Computed values

Within LDA+SOC, BaZn2GaGe in I-4m2 (on the lattice of BaAu2GaGe) is found to have a density of states within about 0.2 eV of the Fermi level of 0.434 states/eV per atom.

Within r²SCAN, SrAl5 in #191 is found to have a volume of 21 Å³/atom.

Within r2SCAN+rVV10 with HSE06 band edges, Si-site P in SiSeS in #65 (under the most favorable growth conditions for the defect) is found to have a formation energy with Fermi level at valence band top (charge +1) of -0.52 eV, a formation energy with Fermi level at valence band top (charge 0) of 1.04 eV and a formation energy with Fermi level at valence band top (charge -1) of 2.88 eV.

Within r2SCAN+U, KCr(C2O4)2·2H2O in #12 (remark: without LO-TO splitting) is found to have a highest zone-center phonon of 3188 cm-1.

La2NiSi3 in #69 was studied in r²SCAN, where its absorption of a small sphere in water (400 to 700 nm) equals 14 μm²/μm³ and its absorption of a small sphere in water (700 to 1350 nm) equals 5.1 μm²/μm³.

Within r²SCAN, BaSrAg2Zn2 in #164 is found to have a plasma frequency of 4.47 eV, a rms Fermi velocity of 6.11 ×10⁵ m/s, a resistivity times mean free path of 17.6 ×10⁻¹⁶ Ω m², a lowest plasma frequency of 2.89 eV, a highest plasma frequency of 5.08 eV and a resistivity times mean free path along best axis of 14.3 ×10⁻¹⁶ Ω m².

Within r²SCAN, Mn5B3 in I4/mcm is found to have a volume of 9 Å³/atom.

Within HSE06+SOC, electrons in In2SiS3 in P-1 is found to have a highest power factor over relaxation time (with a coefficient of at least 100 microvolt per K, 300 K) of 12 ×10¹⁰ W/(m K² s).

FePdAu2 in P4/mmm was studied in r²SCAN, where its plasma frequency equals 6.04 eV, its rms Fermi velocity equals 7.01 ×10⁵ m/s, its resistivity times mean free path equals 10.8 ×10⁻¹⁶ Ω m², its lowest plasma frequency equals 5.77 eV, its highest plasma frequency equals 6.17 eV and its resistivity times mean free path along best axis equals 9.59 ×10⁻¹⁶ Ω m².

Within r2SCAN+rVV10, CaY2Pd3Al3 in #38 is found to have a volume of 20 Å³/atom.

zincblende BeTe was studied in a model fitted to full electron-phonon transport (PBEsol, on bands fitted to HSE06's), where its best power factor with electrons, as a mean over directions, by a model fitted to full matrix elements equals 52 μW/(cm K²).

Within GGA-PBEsol, Al3As2Sb in #119 (biaxially strained by +2.25% in the (110) plane) is found to have a lowest optical phonon at the zone centre (negative if imaginary) of 68.42 cm⁻¹, a mean lattice thermal conductivity at 300 K of 33.41 W/(m K), a lattice thermal conductivity across the c axis at 300 K of 37.92 W/(m K) and a mean lattice thermal conductivity at 300 K with a single isotope of each element of 33.86 W/(m K).

LiTlZrBr6 in #163 was studied in r2SCAN+rVV10, where its field gradient Vzz (Li) equals 0.00 ×10²¹ V/m², its field gradient Vzz (Tl) equals -1.91 ×10²¹ V/m², its field gradient's asymmetry (Tl) equals 0.00, its field gradient Vzz (Zr) equals -0.71 ×10²¹ V/m², its field gradient's asymmetry (Zr) equals 0.00 and its quadrupole coupling size (Zr) equals 3.01 MHz.

Within a hybrid's calculation of manganese's light (HSE06 ΔSCF on r2SCAN+U's structure, scaled to measurement), SrCaI4 in #10 is found to have an energy of Mn²⁺'s emission of 2.01 eV.

La3Pd7Au2 in #166 was studied in r²SCAN (remark: metallic, and in good metals electrons carry most of the heat), where its bulk over shear modulus equals 3.70, its longitudinal sound speed equals 3.90 km/s, its transverse sound speed equals 1.74 km/s, its mean sound speed equals 1.96 km/s, its Debye temperature equals 216 K and its minimum lattice thermal conductivity equals 0.56 W/(m K).

La8P3SeS4 in R-3m was studied in r2SCAN+rVV10, where its elastic constant (C11) equals 141 GPa, its elastic constant (C12) equals 43.8 GPa, its elastic constant (C13) equals 61.9 GPa, its elastic constant (C33) equals 118 GPa, its elastic constant (C44) equals 66.7 GPa and its elastic constant (C14) equals -26.1 GPa.

Within r²SCAN, LaAg2Ga2 in #129 is found to have a states at the Fermi level of 0.61 per eV per atom.

Within PBEsol, Reuss's bound at 300 K, on the crystal relaxed again in that, face-centered cubic Pb is found to have a bulk modulus of 43 GPa. Measurements on Pb (Fm-3m) find a bulk modulus of 42 GPa (adiabatic).

A (1 1 0) slab of zincblende ZnS (outermost layer ZnS, subsurface ZnS) was studied in r²SCAN, where its theoretical gap at face equals 2.70 eV.

Fm-3m platinum(110) on top of P-3m1 ThCu2P2(0001) was studied in r2SCAN+rVV10, where its shortest distance across equals 2.32 Å and its interface dipole equals 0.942 eV.

HfV4Mn5 in P4/mmm was studied in r²SCAN, where its magnetic moment equals 0.4 μB/atom.

FrVTeO6 in Imma was studied in r²SCAN, where its distance to the next valence band equals 0.00 eV.

Within r²SCAN, Zn2GeS4 in I-4 is found to have a density of 3.81 g/cm³, an energy above competing phases of 19 meV/atom and a cohesive energy of 3.38 eV/atom.

Mo-site Y in α-MoB2 in #191 (site fraction 1/8) was studied in r²SCAN, where its density of states within about 0.4 eV of the Fermi level equals 0.424 states/eV per atom.